DFT results

SrLa3Sb4 (Cmmm) | r²SCAN+rVV10 | modulus of rigidity 21 GPa | E-modulus 55 GPa
SrMgGe (P4/nmm) | DFT-r2SCAN | modulus of rigidity 33.5 GPa | E-modulus 80.0 GPa | Poisson's ratio ν 0.20 | density 3.90 g cm⁻³ | B 43.7 GPa | elastic anisotropy index Aᵁ 0.24
ZrNiRuAl (F-43m) | DFT-r2SCAN | modulus of rigidity 63.7 GPa | E-modulus 171 GPa | Poisson's ratio ν 0.34 | density 7.77 g cm⁻³ | B 177 GPa | elastic anisotropy index Aᵁ 0.78
WRh2Cu (I4/mmm) | DFT-r2SCAN | modulus of rigidity 114 GPa | E-modulus 301 GPa | Poisson's ratio ν 0.32 | density 13.8 g cm⁻³ | B 279 GPa | elastic anisotropy index Aᵁ 0.93
CaLa5S8 (I-4) | DFT-r2SCAN | modulus of rigidity 33.6 GPa | E-modulus 87.2 GPa | Poisson's ratio ν 0.30 | density 4.94 g cm⁻³ | B 71.6 GPa | elastic anisotropy index Aᵁ 0.23
SnAs2 (Pa-3) | r²SCAN+rVV10 | modulus of rigidity 25.8 GPa | E-modulus 68.5 GPa | Poisson's ratio ν 0.33 | density 6.23 g cm⁻³ | B 65.6 GPa | elastic anisotropy index Aᵁ 0.81
MgCo3B2 (P6422) | DFT-r2SCAN | modulus of rigidity 87.5 GPa | E-modulus 229 GPa | Poisson's ratio ν 0.31 | density 6.27 g cm⁻³ | B 197 GPa | elastic anisotropy index Aᵁ 1.3
Ca2Rh2Zn (C2/c) | DFT-r2SCAN | modulus of rigidity 27.9 GPa | E-modulus 74.6 GPa | Poisson's ratio ν 0.33 | density 5.74 g cm⁻³ | B 73.9 GPa | elastic anisotropy index Aᵁ 0.54
Zr2CS MAX phase | DFT-r2SCAN | modulus of rigidity 119 GPa | E-modulus 290 GPa | Poisson's ratio ν 0.22 | density 6.06 g cm⁻³ | B 173 GPa | elastic anisotropy index Aᵁ 0.09 [experimental value: density = 6.2 g/cm³ (theoretical density from lattice parameters), bulk modulus = 186 GPa (powder, 295 K, synchrotron XRD in a diamond anvil cell to 46 GPa)]
Y3Mg4 (I4/mmm) | DFT-r2SCAN | modulus of rigidity 25.2 GPa | E-modulus 62.5 GPa | Poisson's ratio ν 0.24 | density 3.17 g cm⁻³ | B 40.2 GPa | elastic anisotropy index Aᵁ 2.0
Nb2CP (P63/mmc) | DFT-r2SCAN | modulus of rigidity 147 GPa | E-modulus 365 GPa
Hf4NiN2 (Cmcm) | DFT-r2SCAN | modulus of rigidity 125 GPa | E-modulus 311 GPa
Ag2GeS3 (Cc) | DFT-r2SCAN | modulus of rigidity 13.9 GPa | E-modulus 38.4 GPa | Poisson's ratio ν 0.38 | density 4.79 g cm⁻³ | B 54.5 GPa | elastic anisotropy index Aᵁ 1.5 [experimental value: Ag2GeS3 (orthorhombic, Cmc21): density = 4.828 g/cm³ (calculated from lattice parameters, X-ray)]
ScHfCu2 (P4/mmm) | DFT-r2SCAN | modulus of rigidity 45.0 GPa | E-modulus 119 GPa | Poisson's ratio ν 0.32 | density 8.60 g cm⁻³ | B 110 GPa | elastic anisotropy index Aᵁ 0.29
K6MnZrTiO4F8 (C2/m) | r²SCAN+rVV10 | modulus of rigidity 31 GPa | E-modulus 82 GPa
Hf6CN2 (P-31m) | DFT-r2SCAN | modulus of rigidity 81 GPa | E-modulus 209 GPa
La5Te7 (C2/m) | r²SCAN+rVV10 | modulus of rigidity 20.2 GPa | E-modulus 53.0 GPa | Poisson's ratio ν 0.32 | density 6.02 g cm⁻³ | B 47.7 GPa | elastic anisotropy index Aᵁ 0.37
TiS (Pnma) | DFT-r2SCAN | modulus of rigidity 81.1 GPa | E-modulus 202 GPa | Poisson's ratio ν 0.24 | density 4.37 g cm⁻³ | B 129 GPa | elastic anisotropy index Aᵁ 1.1 [experimental value: TiS (P63/mmc): density = 4.46 g/cm³]
Mg3HfIr4 (P4/mmm) | DFT-r2SCAN | modulus of rigidity 91.5 GPa | E-modulus 234 GPa | Poisson's ratio ν 0.28 | density 13.8 g cm⁻³ | B 177 GPa | elastic anisotropy index Aᵁ 0.18
PdPt4Au (P4/mmm) | DFT-r2SCAN | modulus of rigidity 49.5 GPa | E-modulus 139 GPa | Poisson's ratio ν 0.40 | density 19.3 g cm⁻³ | B 230 GPa
DyZn2 (Imma) | DFT-r2SCAN | modulus of rigidity 43.8 GPa | E-modulus 110 GPa | Poisson's ratio ν 0.25 | density 8.32 g cm⁻³ | B 73.6 GPa | elastic anisotropy index Aᵁ 0.26
ErRh2Ge2 (I4/mmm) | DFT-r2SCAN | modulus of rigidity 69.7 GPa | E-modulus 181 GPa | Poisson's ratio ν 0.30 | density 10 g cm⁻³ | B 150 GPa | elastic anisotropy index Aᵁ 0.21
Sc2RhPd (Fm-3m) | DFT-r2SCAN | modulus of rigidity 36.9 GPa | E-modulus 102 GPa | Poisson's ratio ν 0.37 | density 7.22 g cm⁻³ | B 135 GPa | elastic anisotropy index Aᵁ 0.76
MgAl2SiN4 (Pmn21) | DFT-r2SCAN | modulus of rigidity 123 GPa | E-modulus 306 GPa
La5AsS5 (C2/m) | r²SCAN+rVV10 | modulus of rigidity 34.3 GPa | E-modulus 88.0 GPa | Poisson's ratio ν 0.28 | density 4.95 g cm⁻³ | B 66.7 GPa | elastic anisotropy index Aᵁ 1.6
Ca2Te3O8 (C2/c) | DFT-r2SCAN | modulus of rigidity 19.9 GPa | E-modulus 48.4 GPa | Poisson's ratio ν 0.21 | density 4.07 g cm⁻³ | B 28.1 GPa | elastic anisotropy index Aᵁ 0.96
CuScF5 (C2/c) | DFT-r2SCAN | modulus of rigidity 37.4 GPa | E-modulus 98.8 GPa | Poisson's ratio ν 0.32 | density 3.76 g cm⁻³ | B 88.1 GPa | elastic anisotropy index Aᵁ 3.5
Sr3Al2O6 (I4/mmm) | DFT-r2SCAN | modulus of rigidity 76 GPa | E-modulus 191 GPa
Ba4La2Fe3GaO12F2 (Pmma) | r²SCAN+U | modulus of rigidity 59 GPa | E-modulus 151 GPa
Nb3V3S8 (Pmm2) | r²SCAN+rVV10 | modulus of rigidity 78 GPa | E-modulus 186 GPa
CoIr (C2/m) | DFT-r2SCAN | modulus of rigidity 132 GPa | E-modulus 340 GPa | Poisson's ratio ν 0.29 | density 16.3 g cm⁻³ | B 264 GPa | elastic anisotropy index Aᵁ 0.12
Ba9Nb5Mo7O36 (C2) | DFT-PBEsol | modulus of rigidity 113 GPa | E-modulus 284 GPa